DFT results

Compound, Space group, System, Method, Remark, Result, experimental value
CaMg5As4, P-3m1, "(11-20) facet, 4.3 Å slab", SG4, -, surface electron affinity 3.21 eV, -
InGa4Sb5, R3m, for T = 300 K, r²SCAN+rVV10, -, lattice thermal conductivity within one 100 nm grain (a) 7.6 W/(m K); lattice thermal conductivity within one 100 nm grain (b) 7.6 W/(m K); lattice thermal conductivity within one 100 nm grain (c) 3.6 W/(m K), -
C13H15Cl4NO4, P21, -, r²SCAN+rVV10, -, energy above hull 245 meV/atom; cohesive energy 4.59 eV/atom; density 1.63 g/cm³, -
Ag2CdSiS4, Pmn21, -, HSE06, -, computed least direct gap 2.21 eV; density 4.47 g/cm³; energy above competing phases -16 meV/atom, "band gap 2.56 eV (powder, diffuse reflectance)"
La3Al2Sn4, C2/m, -, r²SCAN, "metallic, and in good metals electrons carry most of the heat", bulk over shear modulus 2.87; longitudinal sound speed 3.67 km/s; transverse sound speed 1.79 km/s; mean sound speed 2.01 km/s; Debye temperature 198 K; minimum lattice thermal conductivity 0.44 W/(m K), -
HfO2, Pca21, La on Hf's site next to a vacancy of O, HSE06, -, binding energy (positive if they attract) (Fermi level at mid-gap) 1.31 eV; binding energy (positive if they attract) (between neutral defects) 4.22 eV, -
Zr2N, Pnnm, -, PBEsol, -, density of states within about 0.4 eV of the Fermi level 0.526 states/eV per atom, -
sanguite (KCuCl3), P21/c, -, r²SCAN+rVV10, -, shear modulus 11.2 GPa; Young's modulus 28.6 GPa; Poisson ratio 0.28; density 2.85 g/cm³; hydrostatic bulk modulus 19.9 GPa; universal anisotropy index 0.79, density 2.86 g/cm³ (monoclinic)
Bi6MoO12, R-3, -, PET-MAD-S 1.6 (machine-learned potential), -, shear modulus (Hill average) 26.52 GPa; Young's modulus (Hill average) 70.16 GPa; elastic constant C11 95.48 GPa; elastic constant C12 42.26 GPa; elastic constant C13 37.93 GPa; elastic constant C33 186.9 GPa, -
Mg3Zn11, Immm, -, r²SCAN, -, formation energy -0.05 eV per atom, -
alpha-Rh2As, -, -, PBEsol, -, bulk modulus 219 GPa, -
Co3Ni5, P2/m, -, r²SCAN, -, elongation of the equilibrium shape 1.01; flatness of the equilibrium shape 1.02; mean surface energy of the equilibrium shape 2.34 J/m²; formation energy of a 5 nm particle 0.199 eV per atom; sphericity of the equilibrium shape 0.92, -
SrCrF4, I4/mcm, "(001) facet, terminated by half a layer of Cr over 2 F", r²SCAN+U, -, tensile surface stress averaged over directions -1.5 N/m, -
CaGe, Cmcm, +1.5% biaxial strain in the (001) plane, PBEsol, -, volume 24.5 Å³ per atom, -
WPd9Zn2, P4/mmm, -, r²SCAN, -, absorption of a small sphere in water (400 to 700 nm) 11 μm²/μm³; absorption of a small sphere in water (700 to 1350 nm) 3.0 μm²/μm³, -
CuAu2F8, P21/c, "neutral vacant Cu site (Va_Cu), Cu-rich regime", r²SCAN, -, unrelaxed formation energy 5.73 eV; change of net moment 1 μB, -
YAg2IO6, R-3, -, r²SCAN, -, quadrupole coupling size (I) 11.7 MHz; highest NQR line (I) 3.51 MHz; field gradient Vzz (O) 14.1 ×10²¹ V/m²; field gradient's asymmetry (O) 0.17; quadrupole coupling size (O) 8.73 MHz; highest NQR line (O) 2.60 MHz, -
TiCuGaGe, P4/nmm, -, r²SCAN, -, interband ε2 (3 eV) 16; interband ε2 (5 eV) 9.2, -
SnGeTe2, P2/m, -, r²SCAN, -, volume 33.0 Å³ per atom, -
YIrBi, F-43m, -, r²SCAN+rVV10, -, computed band gap with spin-orbit coupling 0.00 eV, -
RbSO4F, P-1, -, PBEsol+D3, doubtful: it includes the strain energy of another functional's geometry, formation energy -1.47 eV per atom, -
AgAuTe4, P2/c, -, r²SCAN+rVV10, -, absorption of a small sphere in water (400 to 700 nm) 17 μm²/μm³; absorption of a small sphere in water (700 to 1350 nm) 3.6 μm²/μm³, -
MgRhAl3, Pnma, -, r²SCAN, -, colour CIELAB (L*) 84; colour CIELAB (a*) 1; colour CIELAB (b*) 2; colour CIELAB (C*) 2, -
TaNbPd4, Cmmm, -2% (001) biaxial strain, HSEsol, -, "density of states within about 0.2 eV of the Fermi level 0.337 states/eV per atom; energy relative to the unstrained cell 20.47 meV/atom; mean in-plane stress, positive in tension -11.10 GPa", -